DFT results

According to DFT (LDA), trigonal GaB2P3 (space group P3m1, trigonal) has a stiffness matrix element C44 of 79.91 GPa, a Poisson's ratio (Voigt–Reuss–Hill average) of 0.224, a Vickers hardness HV from an empirical formula of 13.20 GPa, a longitudinal sound velocity vl (polycrystalline) of 8.163 km s⁻¹, a transverse sound velocity vt of the polycrystalline aggregate of 4.870 km s⁻¹ and a Debye temperature from elastic constants of 668.4 K. At the DFT-PBEsol level, cubic Ba7Sr (space group Fm-3m, cubic) shows a compression modulus of 9 GPa. At the PBE+D3(BJ) level, a 2D sheet of monoclinic HfNbSe4 (space group P2/m, monoclinic) (N = 3 layers) shows a cleavage energy Ecl of 0.6 J/m^2. At the r2SCAN+rVV10 level, rhombohedral Th3N3H2 (space group R3m, rhombohedral) shows an atomic volume of 16 Å³ per atom. At the DFT-PBE level, tetragonal CsMgSb (space group P4/nmm, tetragonal) shows a density of 4.11 g cm⁻³ and a cohesive energy of the solid of 2.23 eV per atom. At the PBEsol, at 300 K with vibrations level, trigonal Cu6P2S (space group P-3m1, trigonal) shows a PBEsol volume at room temperature including vibrational effects of 13.68 Å³ per atom. According to r2SCAN, magnesium-doped CuGaO2 containing 25 mol% CuAlO2, with a dopant concentration of 10^20.46 cm⁻³, after growth in 10^−2 bar of hydrogen at 440 °C, copper share 1 and anion share 0.65 followed by annealing at 440 °C (remark: hydrogen from H2 or its compound with the anion, whichever gives it the lower chemical potential) has a common logarithm of the number of holes per cubic centimeter of 18.51 and a dopant supersaturation of -0.403 eV. At the HSE06+D3 level, rhombohedral Mg2PoBr2 (space group R-3m, rhombohedral) shows an atomic volume of 26 Å³ per atom. At the DFT-r2SCAN level, trigonal InGa5N6 (space group P3m1, trigonal) shows a cell parameter a of 3.244 Å and a unit-cell parameter c of 15.94 Å. According to r2SCAN+rVV10, monoclinic Pd2PtS6 (space group P21/c, monoclinic) has a density of 5.75 g cm⁻³, a ΔE vs. competing phases of 24 meV per atom and a cohesive energy of the solid of 4.07 eV per atom. At the DFT-PBEsol level, tetragonal BeSnS2 (space group P-4m2, tetragonal) (remark: doubtful: the cell is unstable against strain in DFT) shows a stiffness matrix element C11 of 77.38 GPa, a stiffness matrix element C12 of 20.67 GPa, a stiffness matrix element C13 of 48.78 GPa, a stiffness matrix element C33 of 134.9 GPa and a stiffness matrix element C44 of -72.67 GPa. According to DFT-PBEsol, rock salt palladium hydride has a magnetic moment of 0.0 μ_B/atom. According to HSE06+D3, SrS3 (space group P-421m) has a theoretical bandgap of 2.6 eV. At the DFT-r2SCAN level, γ-titanium aluminide shows a density of 3.87 g cm⁻³, a ΔE vs. competing phases of -21 meV per atom, a cohesive energy of the solid of 4.58 eV per atom and a density of states at the Fermi level of 0.78 per eV per atom. Experiment gives TiAl (L1_0, P4/mmm) a cohesive energy of 4.51 eV per atom. Experiment gives TiAl (γ, L1_0, P4/mmm) a density of 3.837 g/cm³. According to DFT-r2SCAN, trigonal RhIr3B (space group P3m1, trigonal) has an atomic volume of 13 Å³ per atom. At the DFT-r2SCAN level, tetragonal MoOs6Si3 (space group P4mm, tetragonal) shows an atomic volume of 13 Å³ per atom. According to r2SCAN+D4, cubic nitrogen dioxide (NO2) (space group Im-3, cubic) has an atomic volume of 18 Å³ per atom. Measurements on NO2 (P21/c) find a volume of 13.54 Å³/atom (228 K, diffraction). According to r2SCAN+rVV10, La2SnTe3 (space group P-4m2) has a magnetic moment of 0.0 μ_B/atom. According to r2SCAN+rVV10, cubic Rb2AgRhF6 (space group Fm-3m, cubic) has an atomic volume of 16 Å³ per atom. According to vdW-DF-cx, zinc blende cadmium selenide has a theoretical bandgap of 0.6 eV. As measured, it has a band gap of 1.7 eV (sphalerite, 300 K, direct). At the DFT-r2SCAN level, tetragonal uranyl chloride (UO2Cl2) (space group I4/mmm, tetragonal) shows a density of 4.43 g cm⁻³, a ΔE vs. competing phases of 75 meV per atom and a cohesive energy of the solid of 5.30 eV per atom. In experiments on UO2Cl2 (Pnma), the density is 5.43 g/cm³. At the DD-RSH-CAM with spin-orbit coupling level, CdAs2 (space group I4122) shows a theoretical minimum direct energy gap less the fundamental gap with the dielectric-dependent range-separated hybrid DD-RSH-CAM of 0.51 eV. According to DFT-r2SCAN, monoclinic AcGaO (space group P21/m, monoclinic) has a magnetic moment of 0.0 μ_B/atom. According to DFT-r2SCAN, hexagonal MoCo3B2 (space group P6/mmm, hexagonal) has a density of 8.62 g cm⁻³, a ΔE vs. competing phases of 218 meV per atom, a cohesive energy of the solid of 5.44 eV per atom and a density of states at the Fermi level of 0.68 per eV per atom. According to DFT-PBE, tetragonal CuCd2ScS4 (space group I-42m, tetragonal) has an atomic volume of 23 Å³ per atom. According to PET-OMAD-S (machine-learned potential), trigonal MgCdS2 (space group P3m1, trigonal) has a compression modulus of 57 GPa. At the DFT-r2SCAN level, rhombohedral Pd3Te2 (space group R32, rhombohedral) shows a magnetic moment of 0.0 μ_B/atom. According to DFT-r2SCAN, tetragonal tin(II) chloride fluoride (SnClF) (space group P4/nmm, tetragonal) has a density of 4.86 g cm⁻³ and a cohesive energy of the solid of 3.56 eV per atom. At the r2SCAN, of the electrons alone, at long wavelengths level, orthorhombic sodium tellurate (Na2TeO4) (space group Cmmm, orthorhombic) shows an index of refraction (n) of 1.629 and a double refraction of 0.304. At the MACE-MPA-0 (machine-learned potential) level, tetragonal Ru2GeSi (space group P4/mmm, tetragonal) shows a compression modulus of 286 GPa. At the SevenNet-l3i5 (machine-learned potential) level, zinc blende aluminum arsenide (space group F-43m, cubic) shows an atomic volume of 24 Å³ per atom. When it is measured, the volume is 22.67 Å³/atom (diffraction). According to DFT-PBEsol, tetragonal HfNb2N3 (space group I4/mmm, tetragonal) has a density of 10.35 g cm⁻³, a mean distance to the closest neighbouring atom of 2.173 Å, a cell parameter a of 3.123 Å, a unit-cell parameter c of 13.37 Å and a mean Nb-site bond distance (CN = 6) of 2.229 Å.